Crystal & Space group & Case & Theory & Result & measured \\
\hline
SnBaSc2O6 & R3, no. 146 & - & DFT-HSE06 & calculated lowest direct band-gap energy E_dir 4.742 eV & - \\
Sr2LiO6I & R-3, no. 148 & - & rMGGAC & calculated lowest direct band-gap energy E_dir 3.883 eV & - \\
ScInAl2N4 & P3m1 & -3% uniaxial strain along [0001], other dimensions held & GW (G0W0 from PBEsol) & calculated lowest direct band-gap energy E_dir 3.045 eV & - \\
ordered Sn1.5Si1.5N4 & C2, no. 5 & - & evGW0@r2SCAN & calculated lowest direct band-gap energy E_dir 3.112 eV & - \\
Zn5Hg3S5Se3 & P3m1, no. 156 & (0001) plane strained biaxially by +1.2% & SCAN0 & calculated lowest direct band-gap energy E_dir 1.596 eV & - \\
PtSnTiS6 & R3, no. 146 & at a pressure of 4 GPa & HSE06+D3(BJ) & calculated lowest direct band-gap energy E_dir 1.163 eV & - \\
scheelite-type YVO4 & I41/a & - & HSE03 & calculated lowest direct band-gap energy E_dir 4.052 eV & YVO4 (zircon, I41/amd): band gap 3.8 eV (single crystal, optical absorption and reflectance) \\
BaPbTe2 & R-3m & - & GW (G0W0 from PBE) & calculated lowest direct band-gap energy E_dir 2.190 eV & - \\
CaS3 (calcium trisulfide) & Aea2, no. 41 & (001) plane strained biaxially by -0.75% & DFT (LDA) & calculated lowest direct band-gap energy E_dir 0.595 eV & - \\
Lu2MgO4 & Imma, no. 74 & - & DD-RSH-CAM & calculated lowest direct band-gap energy E_dir 6.831 eV & - \\
SnAlTe3 & P-31m, no. 162 & - & optB86b-vdW & calculated lowest direct band-gap energy E_dir 0.603 eV & - \\
Al2AsBi & C222, no. 21 & - & revTPSS & calculated lowest direct band-gap energy E_dir 0.731 eV & - \\
AlIn4CuTe8 & P-42m, no. 111 & - & DFT-r2SCAN & calculated lowest direct band-gap energy E_dir 0.712 eV & - \\
C9H8BrNO2 & P-1, no. 2 & - & HSE06+D3 & calculated lowest direct band-gap energy E_dir 2.961 eV; orientationally averaged effective hole mass (harmonic average) 2.191 m0 & - \\
InB4N5 & Imm2, no. 44 & - & DFT-PBEsol & calculated lowest direct band-gap energy E_dir 2.182 eV & - \\
Li2MgPbSe3S & P1 & - & DFT-HSE06 & calculated lowest direct band-gap energy E_dir 2.016 eV & - \\
InScY2N4 & Pmmm, no. 47 & at a pressure of 5 GPa & DD-RSH-CAM & calculated lowest direct band-gap energy E_dir 1.732 eV & - \\
C5H4N2O3S2 & P-1 & -1.2% biaxial strain in the (001) plane & CAM-B3LYP & calculated lowest direct band-gap energy E_dir 6.183 eV & - \\
Li2CsP & R-3m, no. 166 & - & PBEsol+D3(BJ) & calculated lowest direct band-gap energy E_dir 0.689 eV & - \\
AlCd3ScO6 & R3m, no. 160 & - & DFT-HSE06 & calculated lowest direct band-gap energy E_dir 2.269 eV & - \\
FeKSe2 & C2/c, no. 15 & (001) plane strained biaxially by +1.5% & DFT-HSE06 & calculated lowest direct band-gap energy E_dir 2.241 eV; maximum atom-resolved spin moment 3.629 μB & unstrained FeKSe2 (C2/c): ordered moment 3 μB (for Fe, moment perpendicular to chain) \\
Mn2CaO5 & Pmmn, no. 59 & ε_[001] = +3%, uniaxial & M06-SX & calculated lowest direct band-gap energy E_dir 2.563 eV; maximum atom-resolved spin moment 2.989 μB & - \\
ZrAg3KSe4 & P-43m, no. 215 & - & LAK & calculated lowest direct band-gap energy E_dir 2.268 eV & - \\
SnWO4 & P213, no. 198 & - & DFT-HSE06 & calculated lowest direct band-gap energy E_dir 4.978 eV & optical gap 2.91 eV (β, powder, microcubes) \\
PdTiGe & F-43m, no. 216 & - & DFT (LDA) & calculated lowest direct band-gap energy E_dir 1.541 eV & - \\
AuFr5Br4 & I4/mmm, no. 139 & (100) facet, film thickness 7.8 Å & DFT-PBEsol & calculated lowest direct band-gap energy E_dir 2.213 eV & - \\
Pb3O4 (lead tetroxide) & Pbam, no. 55 & uniaxial [010] strain of +4.5%, laterally clamped & DFT-HSE06 & calculated lowest direct band-gap energy E_dir 2.523 eV & - \\
C5H16N2O10P2 & P-1, no. 2 & at a pressure of 1 GPa & HSE06+D3(BJ) & calculated lowest direct band-gap energy E_dir 5.726 eV & - \\
C6H5NO3 & P21/m, no. 11 & - & MS-PBEl & calculated lowest direct band-gap energy E_dir 3.111 eV & - \\
In2TeS4 & C2/m, no. 12 & - & DFT (LDA) & calculated lowest direct band-gap energy E_dir 1.086 eV & - \\
KNaSe & P4/nmm & - & DFT-HSE06 & calculated lowest direct band-gap energy E_dir 3.020 eV & - \\
ordered Ge0.75Si0.25O2 & Cmmm, no. 65 & - & DD-RSH-CAM & calculated lowest direct band-gap energy E_dir 6.280 eV & - \\